{"compound": "zinc-blende strontium selenide", "method": "r²SCAN+rVV10", "bulk modulus B [GPa]": 31, "measured": "SrSe (Fm-3m): bulk modulus 45 GPa (powder, high-pressure X-ray diffraction)"}
{"compound": "cubic Ga2Sc6N", "space_group": "Fm-3m", "method": "r2SCAN", "bulk modulus B [GPa]": 86}
{"compound": "orthorhombic Zn3Tl2Te4", "space_group": "Ibam", "method": "r²SCAN+rVV10", "bulk modulus B [GPa]": 29}
{"compound": "triclinic C8H4O8Pb2", "space_group": "P-1", "method": "r²SCAN+rVV10", "bulk modulus B [GPa]": 39}
{"compound": "tetragonal Rh2ScGe", "space_group": "I4/mmm", "method": "r2SCAN", "bulk modulus B [GPa]": 185}
{"compound": "BaGdZn3GaO7", "space_group": "P63mc", "method": "r2SCAN", "bulk modulus B [GPa]": 127}
{"compound": "tetragonal GaRu4Ti5", "space_group": "P4/mmm", "method": "r2SCAN", "bulk modulus B [GPa]": 202}
{"compound": "monoclinic InRhCa2", "space_group": "Cm", "method": "r²SCAN+rVV10", "bulk modulus B [GPa]": 27}
{"compound": "Sr8Fe2Ru2O13", "space_group": "C2/m", "method": "r²SCAN+U", "bulk modulus B [GPa]": 106}
{"compound": "VP2O7", "space_group": "Fdd2", "method": "r²SCAN+U", "bulk modulus B [GPa]": 50}
{"compound": "cubic AgIrY4", "space_group": "F-43m", "method": "r2SCAN", "bulk modulus B [GPa]": 64}
{"compound": "monoclinic Zn2BO4H", "space_group": "P21", "method": "r2SCAN", "bulk modulus B [GPa]": 29}
{"compound": "V6CrRu5", "space_group": "Immm", "method": "r2SCAN", "bulk modulus B [GPa]": 225}
{"compound": "CaLa14Mg", "space_group": "P4/mmm", "method": "r2SCAN", "bulk modulus B [GPa]": 21}
{"compound": "Ba24NiHf5O36", "space_group": "P-3", "method": "r2SCAN", "bulk modulus B [GPa]": 83}
{"compound": "Ba3V2Se8", "space_group": "R-3m", "method": "r²SCAN+rVV10", "bulk modulus B [GPa]": 39}
{"compound": "orthorhombic InAlCdO4", "space_group": "Imma", "method": "MACE-MPA-0 (machine-learned potential)", "bulk modulus B [GPa]": 142}
{"compound": "zircon-type lutetium phosphate", "method": "AM05, Reuss's bound, as under hydrostatic pressure", "bulk modulus B [GPa]": 143, "measured": "bulk modulus 169.3 GPa (Hill average of elastic constants measured by Brillouin scattering)"}
{"compound": "orthorhombic Pt5Mg3", "space_group": "Cmmm", "method": "r2SCAN", "bulk modulus B [GPa]": 169}
{"compound": "orthorhombic SnCu2S2Se", "space_group": "Cmc21", "method": "PET-OMat-S (machine-learned potential)", "bulk modulus B [GPa]": 61}
{"compound": "tetragonal CoFeTaSc", "space_group": "P4mm", "method": "r2SCAN", "bulk modulus B [GPa]": 141}
{"compound": "orthorhombic TiSi3O8", "space_group": "Cmmm", "method": "PET-OMAD-S (machine-learned potential)", "bulk modulus B [GPa]": 267}
{"compound": "rhombohedral InB6As7", "space_group": "R3", "method": "PET-OMat-S (machine-learned potential)", "bulk modulus B [GPa]": 108}
{"compound": "tetragonal SnGa3Ir4Y2", "space_group": "P-4m2", "method": "r2SCAN", "bulk modulus B [GPa]": 149}
{"compound": "triclinic WVMg2O6", "space_group": "P1", "method": "r²SCAN+U", "bulk modulus B [GPa]": 189}
{"compound": "CeNiAl4", "space_group": "Cmcm", "method": "r2SCAN", "bulk modulus B [GPa]": 88}
{"compound": "tetragonal RuPd6Fe", "space_group": "P4/mmm", "method": "MACE-MPA-0 (machine-learned potential)", "bulk modulus B [GPa]": 179}
{"compound": "rhombohedral YAg2RbCl6", "space_group": "R-3", "method": "PBEsol", "bulk modulus B [GPa]": 15}
{"compound": "Sr2CaSnN", "space_group": "P4/mmm", "method": "r²SCAN+rVV10", "bulk modulus B [GPa]": 51}
{"compound": "orthorhombic IrNiCo", "space_group": "Imm2", "method": "r2SCAN", "bulk modulus B [GPa]": 240}
{"compound": "orthorhombic Cu4Au5Pd", "space_group": "Cmmm", "method": "PET-OMat-S (machine-learned potential)", "bulk modulus B [GPa]": 141}
{"compound": "YPtSn", "space_group": "P63mc", "method": "SevenNet-l3i5 (machine-learned potential)", "bulk modulus B [GPa]": 92}